First-principles data

We ran r2SCAN on MgMoPt6 (space group P4/mmm) and found that its shear modulus is 103 GPa, its elastic modulus (E) is 270 GPa, its Poisson ratio (ν) is 0.31, its ρ_calc is 17.6 g/cm3, its bulk modulus of elasticity is 239 GPa and its A^U is 0.33. When GaGe5MgMn6 (space group Cm, monoclinic) is calculated with r2SCAN, the shear modulus is 60.6 GPa, the elastic modulus (E) is 145 GPa, the Poisson ratio (ν) is 0.19, the ρ_calc is 6.66 g/cm3, the bulk modulus of elasticity is 75.1 GPa and the A^U is 0.19. We ran r2SCAN on olivine-type CaYGaO4 (space group Pnma) and found that its shear modulus is 60.1 GPa, its elastic modulus (E) is 156 GPa, its Poisson ratio (ν) is 0.30, its ρ_calc is 4.43 g/cm3, its bulk modulus of elasticity is 128 GPa and its A^U is 0.07. When strontium hexafluorogermanate (space group R-3, rhombohedral) is calculated with r2SCAN, the shear modulus is 11.1 GPa, the elastic modulus (E) is 25.2 GPa, the Poisson ratio (ν) is 0.14, the ρ_calc is 3.80 g/cm3, the bulk modulus of elasticity is 10.2 GPa and the A^U is 19. When yttrium tantalate (space group P21/c, monoclinic) is calculated with r2SCAN, the shear modulus is 93.2 GPa, the elastic modulus (E) is 241 GPa, the Poisson ratio (ν) is 0.29, the ρ_calc is 7.06 g/cm3, the bulk modulus of elasticity is 189 GPa and the A^U is 2.0. When YTaO4 (P2/c) is measured, the Young's modulus is 182 GPa (film, nanoindentation). When YTaO4 (phase not stated) is measured, the density is 7.5 g/cm³ (Nb-activated phosphor). We ran r2SCAN on Pd8AgBi2 (space group Immm) and found that its shear modulus is 35.7 GPa, its elastic modulus (E) is 98.7 GPa, its Poisson ratio (ν) is 0.38, its ρ_calc is 11.9 g/cm3, its bulk modulus of elasticity is 138 GPa and its A^U is 0.99. When YGaIrO6 (space group P-31c) is calculated with r2SCAN, the shear modulus is 69.5 GPa, the elastic modulus (E) is 183 GPa, the Poisson ratio (ν) is 0.31, the ρ_calc is 6.79 g/cm3, the bulk modulus of elasticity is 157 GPa and the A^U is 0.57. We ran r2SCAN on CrGa3V4 (space group P4/mmm, tetragonal) and found that its shear modulus is 67 GPa and its elastic modulus (E) is 168 GPa. We ran r2SCAN+D4 on Y3C (space group C2/m) and found that its shear modulus is 24 GPa and its elastic modulus (E) is 62 GPa. We ran r2SCAN on AsAuC2Mn4 (space group P-6m2, hexagonal) and found that its shear modulus is 83.3 GPa, its elastic modulus (E) is 214 GPa, its Poisson ratio (ν) is 0.28, its ρ_calc is 9.06 g/cm3, its bulk modulus of elasticity is 165 GPa and its A^U is 0.02. When ε-FeSi-type nickel monosilicide is calculated with PBEsol, the shear modulus is 46 GPa and the elastic modulus (E) is 128 GPa. Experiment gives NiSi (Pnma) a Young's modulus of 132 GPa (average in polycrystalline thin film). We ran r2SCAN on Cr3GaS5 (space group P1, triclinic) and found that its shear modulus is 32.0 GPa, its elastic modulus (E) is 79.1 GPa, its Poisson ratio (ν) is 0.23, its ρ_calc is 3.74 g/cm3, its bulk modulus of elasticity is 47.8 GPa and its A^U is 0.58.